Simulation summary

[DD-r²SCANH with spin-orbit coupling] trigonal GaAsHI (space group P3m1): theoretical bandgap = 1.1 eV
[HSE06] orthorhombic Cd₂SeS (space group Pna2₁): theoretical bandgap = 1.8 eV
[HSE06] tetragonal gallium niobate (GaNbO₄) (space group I-4m2): theoretical bandgap = 3.2 eV
[HSE06] orthorhombic barium metasilicate (BaSiO₃) (space group P2₁2₁2₁), (100) biaxial strain, ε = -3.6%: theoretical bandgap = 6.5 eV
[HSE06] orthorhombic germania (GeO₂) (space group Pna2₁), uniaxial ε_[100] = +1%, ε⊥ = 0: theoretical bandgap = 5.6 eV [measured: unstrained GeO2 (rutile, P42/mnm): band gap 4.68 eV]
[mBEEF] monoclinic SnAu₅ (space group C2): theoretical bandgap = 0.0 eV [measured: SnAu5 (R32): band gap 0 eV (a metal, no gap)]
[HSE06+D3(BJ)] orthorhombic C₂HgN₂O₂ (space group Cmce): theoretical bandgap = 5.0 eV [measured: optical gap 4.4 eV (optical measurement)]
[r²SCAN] chalcopyrite copper aluminum diselenide: theoretical bandgap = 1.5 eV [measured: band gap 2.65 eV (chalcopyrite, 110 K)]